Calculated properties

GaCr5Se8 (F-43m) by DFT-r2SCAN (remark: without LO-TO splitting) => highest optical phonon frequency at Γ 277 cm^-1
In2GaAs3 (I-4m2) by r2SCAN+rVV10 => energy separation ΔE to the next valence band 0.00 eV
GeV4Te8 (F-43m) by r2SCAN+rVV10 => mean Bader basin volume V_Bader of Ge 22.3 Å3, mean Bader basin volume V_Bader of V 11.9 Å3, mean Bader basin volume V_Bader of Te 34.2 Å3
YAlCl6 (C2) by DFT-PBEsol (remark: doubtful: it includes the strain energy of another functional's geometry) => ΔHf -2.1 eV/atom
orthorhombic VB(010) deposited on C-type Gd2O3(110) by r2SCAN+rVV10 => closest atomic contact across the interface 1.81 angstrom, potential step due to the interface dipole 2.51 eV
ordered BeTe0.5Se0.5 (I-42d) by DFT-r2SCAN => mean linear thermal expansivity at 1000 K 10.5 10⁻⁶/K, mean linear thermal expansivity at 1300 K 10.6 10⁻⁶/K
cubic ZrAl3 by DFT-r2SCAN => V/N 17 A^3/atom [experimental value: ZrAl3 (I4/mmm): volume 17.28 Å³/atom (diffraction)]
ML GaS on a NbSe2 electrode by r2SCAN+rVV10 => unrelaxed work of adhesion 0.259 J/m^2, equilibrium interlayer distance deq 3.34 angstrom, work function Φ of the contact 5.79 eV, vacuum level shift on adding the 2D layer -0.233 eV